Simulation summary

hexagonal ScAl3C3 (scandium aluminum carbide) [P63/mmc, hexagonal] was studied in DFT-r2SCAN, where its crystal density equals 3.32 g/cc and its E_hull (compound itself excluded from the hull) equals -83 meV atom⁻¹.
A neutral vacant silver site (VAg) in orthorhombic AgTaS3 (silver tantalum sulfide) [Cmcm, orthorhombic] (under silver-rich conditions) was studied in DFT-r2SCAN, where its defect formation energy equals 0.61 eV.
rock-salt NaCl [Fm-3m] (-1.5% biaxial strain in the (001) plane) was studied in DFT-r2SCAN, where its mean atomic volume equals 21.4 Å3/atom. In the lab, unstrained NaCl (Fm-3m) shows a volume of 22.43 Å³/atom (298 K, diffraction).
Within DFT-PBEsol, cubic CdS [F-43m, cubic] is found to have a mean atomic volume of 24.8 Å3/atom. In experiments on it, the volume is 24.81 Å³/atom (diffraction).
Within DFT-PBE, La4Rh7B4 [Cm] is found to have a heat of formation of -0.56 eV per atom.
Within DFT (LDA), a two-dimensional crystal of 2H-WS2 [P63/mmc, hexagonal] (N = 4 layers) is found to have a cleavage energy Ecl of 0.30 J/m^2.
Within r2SCAN+rVV10, tetragonal ThSiTe [P4/nmm, tetragonal] is found to have a flat-surface solar absorptance of 55 %, a plasmonic figure of merit −ε′/ε″ at 633 nm of 0.00 and a reflectance at 633 nm of 35 %.
A two-dimensional crystal of monoclinic ordered In0.25Ga0.75Se [Cm, monoclinic] (N = 2 layers) was studied in PBE+D3(BJ), where its cleavage energy Ecl equals 0.30 J/m^2.
orthorhombic Li2MgTiO4 (lithium magnesium titanium oxide) [Imm2, orthorhombic] was studied in r2SCAN+U, where its magnetic moment per atom equals 0.00 Bohr magnetons per atom.
Within DFT (LDA), trigonal TaHf2C3 (tantalum hafnium carbide) [P-3m1, trigonal] (keeping the TaNb2C3 lattice) is found to have a density of states within about 0.2 eV of the Fermi energy of 0.230 states/eV per atom.
cubic intermetallic Li2IrGa [F-43m, cubic] was studied in LAK, where its mean atomic volume equals 13.5 Å3/atom. Experiment gives Li2IrGa (Fm-3m) a volume of 13.77 Å³/atom (diffraction).
A two-dimensional crystal of 3R-GaSe (N = 4 layers) was studied in PBE+D3(BJ), where its cleavage energy Ecl equals 0.31 J/m^2.